DFT results

With r²SCAN, we obtain for BeGeP2 (I-42d) (at 600 K) a lattice component of thermal conductivity (κl) of 31 W/mK, a κL (isotopically pure) of 34 W/mK, a lattice thermal conductivity including grain-boundary scattering (100 nm grains) of 11 W/mK, a lattice thermal diffusivity of 14 mm²/s, a CV of 2.22 MJ/(m³ K) and an anharmonic phonon linewidth as a percentage of phonon frequency (weighted by heat capacity) of 0.61.
With r²SCAN, we obtain for LaBiO3 (R3c) (at 300 K) a lattice thermal conductivity κL in the a direction of 2.7 W/mK, a b-axis lattice thermal conductivity of 2.7 W/mK and a κL along c of 2.4 W/mK.
With r²SCAN, we obtain for Li5NBr2 (Immm) (at 300 K) a lattice component of thermal conductivity (κl) of 2.2 W/mK, a κL (isotopically pure) of 2.2 W/mK, a lattice thermal conductivity including grain-boundary scattering (100 nm grains) of 1.7 W/mK, a lattice thermal diffusivity of 1.1 mm²/s, a CV of 1.98 MJ/(m³ K) and an anharmonic phonon linewidth as a percentage of phonon frequency (weighted by heat capacity) of 7.5.
Calculations on Ta2Ru3Sn2 (R3m) (at 600 K) with r²SCAN yield a lattice thermal conductivity κL in the a direction of 5.2 W/mK, a b-axis lattice thermal conductivity of 5.2 W/mK and a κL along c of 5.1 W/mK.
With r²SCAN, we obtain for α-Mg3As2 (at 600 K) a lattice component of thermal conductivity (κl) of 2.4 W/mK, a κL (isotopically pure) of 2.6 W/mK, a lattice thermal conductivity including grain-boundary scattering (100 nm grains) of 1.8 W/mK, a lattice thermal diffusivity of 1.4 mm²/s, a CV of 1.72 MJ/(m³ K) and an anharmonic phonon linewidth as a percentage of phonon frequency (weighted by heat capacity) of 2.6.
Calculations on Mg3Al14O24 (Cm) (at 600 K) with r²SCAN yield a lattice thermal conductivity κL in the a direction of 8.9 W/mK, a b-axis lattice thermal conductivity of 11 W/mK and a κL along c of 8.5 W/mK.
Calculations on perovskite RbVF3 (at 300 K) with r2SCAN+U yield a lattice component of thermal conductivity (κl) of 4.1 W/mK, a κL (isotopically pure) of 4.1 W/mK, a lattice thermal conductivity including grain-boundary scattering (100 nm grains) of 3.5 W/mK, a lattice thermal diffusivity of 1.6 mm²/s, a CV of 2.50 MJ/(m³ K) and an anharmonic phonon linewidth as a percentage of phonon frequency (weighted by heat capacity) of 3.3.
With r2SCAN+rVV10, we obtain for K4Y3SbSe8 (R-3m) (at 300 K) a lattice thermal conductivity κL in the a direction of 3.0 W/mK, a b-axis lattice thermal conductivity of 3.0 W/mK and a κL along c of 1.9 W/mK.
With r²SCAN, we obtain for KBS2O8 (P4/ncc) (at 600 K) a lattice thermal conductivity κL in the a direction of 0.74 W/mK and a b-axis lattice thermal conductivity of 0.74 W/mK.
Calculations on Sn4SeS5 (C2/m) (at 300 K) with r2SCAN+rVV10 (remark: metallic, and in good metals electrons carry most of the heat; the lattice part leaves out scattering by electrons, so may be too high) yield a lattice component of thermal conductivity (κl) of 1.3 W/mK, a κL (isotopically pure) of 1.3 W/mK, a lattice thermal conductivity including grain-boundary scattering (100 nm grains) of 1.1 W/mK, a lattice thermal diffusivity of 0.85 mm²/s, a CV of 1.52 MJ/(m³ K) and an anharmonic phonon linewidth as a percentage of phonon frequency (weighted by heat capacity) of 5.0.
With r²SCAN, we obtain for Y2WO6 (P2/c) (at 600 K) a lattice component of thermal conductivity (κl) of 2.7 W/mK, a κL (isotopically pure) of 2.7 W/mK, a lattice thermal conductivity including grain-boundary scattering (100 nm grains) of 2.2 W/mK, a lattice thermal diffusivity of 0.87 mm²/s, a CV of 3.08 MJ/(m³ K) and an anharmonic phonon linewidth as a percentage of phonon frequency (weighted by heat capacity) of 4.2.
Calculations on Y2Ti2O5Se2 (I4/mmm) (at 600 K) with r²SCAN yield a lattice component of thermal conductivity (κl) of 3.0 W/mK, a κL (isotopically pure) of 3.1 W/mK, a lattice thermal conductivity including grain-boundary scattering (100 nm grains) of 2.7 W/mK, a lattice thermal diffusivity of 1.2 mm²/s, a CV of 2.48 MJ/(m³ K) and an anharmonic phonon linewidth as a percentage of phonon frequency (weighted by heat capacity) of 7.6.
Calculations on Y2ScN3 (P-3m1) (at 600 K) with r²SCAN yield a lattice thermal conductivity κL in the a direction of 5.8 W/mK, a b-axis lattice thermal conductivity of 5.8 W/mK and a κL along c of 5.5 W/mK.
With r²SCAN, we obtain for SrMg3TiN4 (Cm) (at 600 K) a lattice thermal conductivity κL in the a direction of 3.8 W/mK, a b-axis lattice thermal conductivity of 6.0 W/mK and a κL along c of 3.5 W/mK.
Calculations on SrCa3Te4 (Cmmm) (at 300 K) with r2SCAN+rVV10 yield a lattice component of thermal conductivity (κl) of 7.5 W/mK, a κL (isotopically pure) of 7.7 W/mK, a lattice thermal conductivity including grain-boundary scattering (100 nm grains) of 4.2 W/mK, a lattice thermal diffusivity of 6.2 mm²/s, a CV of 1.21 MJ/(m³ K) and an anharmonic phonon linewidth as a percentage of phonon frequency (weighted by heat capacity) of 1.3.
Calculations on Sr2CaMgSe4 (P2/m) (at 300 K) with r2SCAN+rVV10 yield a lattice thermal conductivity κL in the a direction of 3.1 W/mK, a b-axis lattice thermal conductivity of 2.9 W/mK and a κL along c of 2.8 W/mK.
Calculations on CuNi2(PO4)2 (P21/c) (at 300 K) with r2SCAN+U yield a lattice thermal conductivity κL in the a direction of 9.6 W/mK, a b-axis lattice thermal conductivity of 9.2 W/mK and a κL along c of 9.5 W/mK.
With r2SCAN+rVV10, we obtain for black P (Cmce) (at 300 K) a lattice thermal conductivity κL in the a direction of 94 W/mK, a b-axis lattice thermal conductivity of 6.4 W/mK and a κL along c of 38 W/mK. As measured, it has a thermal conductivity of 13.2 W/(m K) (black, polycrystal, 273 K) and a thermal conductivity of 28 W/(m K) (along c, 300 K, beam-offset time-domain thermoreflectance).
With r²SCAN, we obtain for Mg6CdZnO8 (P4/mmm) (at 300 K) a lattice component of thermal conductivity (κl) of 9.3 W/mK, a κL (isotopically pure) of 9.5 W/mK, a lattice thermal conductivity including grain-boundary scattering (100 nm grains) of 5.5 W/mK, a lattice thermal diffusivity of 2.9 mm²/s, a CV of 3.27 MJ/(m³ K) and an anharmonic phonon linewidth as a percentage of phonon frequency (weighted by heat capacity) of 2.6.
With r²SCAN, we obtain for ZnSiP (C2/m) (at 300 K) a lattice thermal conductivity κL in the a direction of 17 W/mK, a b-axis lattice thermal conductivity of 21 W/mK and a κL along c of 4.1 W/mK.
Calculations on tetragonal Fe3B (I-4) (at 600 K) with r²SCAN (remark: metallic, and in good metals electrons carry most of the heat; the lattice part leaves out scattering by electrons, so may be too high) yield a lattice thermal conductivity κL in the a direction of 4.7 W/mK, a b-axis lattice thermal conductivity of 4.7 W/mK and a κL along c of 5.4 W/mK.
With r2SCAN+rVV10, we obtain for Ba3SbBO3 (P63/mmc) (at 600 K) a lattice component of thermal conductivity (κl) of 1.1 W/mK, a κL (isotopically pure) of 1.1 W/mK, a lattice thermal conductivity including grain-boundary scattering (100 nm grains) of 0.91 W/mK, a lattice thermal diffusivity of 0.69 mm²/s, a CV of 1.56 MJ/(m³ K) and an anharmonic phonon linewidth as a percentage of phonon frequency (weighted by heat capacity) of 6.9.
Calculations on ScVCo2Sb2 (Pmn21) (at 600 K) with r²SCAN yield a lattice component of thermal conductivity (κl) of 5.3 W/mK, a κL (isotopically pure) of 5.3 W/mK, a lattice thermal conductivity including grain-boundary scattering (100 nm grains) of 3.8 W/mK, a lattice thermal diffusivity of 2.2 mm²/s, a CV of 2.37 MJ/(m³ K) and an anharmonic phonon linewidth as a percentage of phonon frequency (weighted by heat capacity) of 1.1.
With r²SCAN, we obtain for Sr2PtRuO6 (C2/m) (at 300 K) a lattice component of thermal conductivity (κl) of 5.6 W/mK, a κL (isotopically pure) of 5.7 W/mK, a lattice thermal conductivity including grain-boundary scattering (100 nm grains) of 3.7 W/mK, a lattice thermal diffusivity of 2.3 mm²/s, a CV of 2.46 MJ/(m³ K) and an anharmonic phonon linewidth as a percentage of phonon frequency (weighted by heat capacity) of 2.2.
With r²SCAN, we obtain for CaGe4O9 (C2) (at 300 K) a lattice thermal conductivity κL in the a direction of 4.2 W/mK, a b-axis lattice thermal conductivity of 3.1 W/mK and a κL along c of 7.7 W/mK.
With r²SCAN, we obtain for BaCaGe (Pnma) (at 300 K) a lattice thermal conductivity κL in the a direction of 1.2 W/mK, a b-axis lattice thermal conductivity of 1.5 W/mK and a κL along c of 1.3 W/mK.
Calculations on Mg4Sb2O9 (P-3c1) (at 300 K) with r²SCAN yield a lattice thermal conductivity κL in the a direction of 11 W/mK, a b-axis lattice thermal conductivity of 11 W/mK and a κL along c of 12 W/mK.
Calculations on Ag2Cr3SbS8 (R-3m) (at 600 K) with r²SCAN yield a lattice thermal conductivity κL in the a direction of 2.2 W/mK, a b-axis lattice thermal conductivity of 2.2 W/mK and a κL along c of 2.0 W/mK.
With r2SCAN+rVV10, we obtain for MnAsS4 (C2/m) (at 300 K) (remark: metallic, and in good metals electrons carry most of the heat; the lattice part leaves out scattering by electrons, so may be too high) a lattice thermal conductivity κL in the a direction of 2.6 W/mK, a b-axis lattice thermal conductivity of 22 W/mK and a κL along c of 22 W/mK.
With r2SCAN+U, we obtain for Co2(TeO3)F2 (Pnma) (at 600 K) a lattice thermal conductivity κL in the a direction of 2.0 W/mK, a b-axis lattice thermal conductivity of 3.1 W/mK and a κL along c of 1.8 W/mK.
With r²SCAN, we obtain for K2SbB3O8 (P21/c) (at 600 K) a lattice component of thermal conductivity (κl) of 0.95 W/mK, a κL (isotopically pure) of 0.96 W/mK, a lattice thermal conductivity including grain-boundary scattering (100 nm grains) of 0.93 W/mK, a lattice thermal diffusivity of 0.34 mm²/s, a CV of 2.80 MJ/(m³ K) and an anharmonic phonon linewidth as a percentage of phonon frequency (weighted by heat capacity) of 6.1.
With r2SCAN+rVV10, we obtain for HgInPSe (R3m) (at 300 K) a lattice thermal conductivity κL in the a direction of 2.2 W/mK, a b-axis lattice thermal conductivity of 2.2 W/mK and a κL along c of 1.1 W/mK.